DFT results

| Compound | Space group | Case | Method | Remark | Result | observed |
|---|---|---|---|---|---|---|
| Pt3Cu7 | C2/m | - | r2SCAN | - | elastic constant (C46) 5.7 GPa | - |
| CoMnTi2 | Fm-3m, No. 225 | - | r2SCAN | - | shear modulus 97.6 GPa; Young's modulus 249 GPa; Poisson ratio 0.28; density 6.75 g/cm³; hydrostatic bulk modulus 186 GPa; universal anisotropy index 0.32 | - |
| HfTeS4 | C2/m | - | r2SCAN+rVV10 | - | shear modulus 23.9 GPa; Young's modulus 58.4 GPa; Poisson ratio 0.22; density 5.08 g/cm³; hydrostatic bulk modulus 25.9 GPa; universal anisotropy index 5.0 | - |
| YZn3N3 | P63/mmc | Mg on Y's site | r2SCAN with HSE06 band edges | - | transition level above valence band (0/-1) 0.03 eV; transition level below conduction band (0/-1) 1.82 eV | - |
| Pd2LaGe2 | I4/mmm, No. 139 | - | r2SCAN | - | electrons per atom (filled shells, La 5d) 2.0; band centre from the Fermi level (filled shells, La 5d) -2.39 eV; electrons per atom (filled shells, La 4f) 0.2; band centre from the Fermi level (filled shells, La 4f) -2.10 eV; electrons per atom (filled shells, Pd 4d) 9.3; band centre from the Fermi level (filled shells, Pd 4d) -3.34 eV | - |
| AuFeF6 | R-3, No. 148 | - | r2SCAN+U | without LO-TO splitting | highest zone-center phonon frequency 550 cm-1 | - |
| BaPt2 | Fd-3m | Ba and Pt on each other's sites, charge: 0 | r2SCAN | - | energy to exchange two nearby atoms 4.29 eV | - |
| zinc-blende GaP | F-43m | - | LDA | - | bulk modulus 90 GPa | bulk modulus = 88.7 GPa |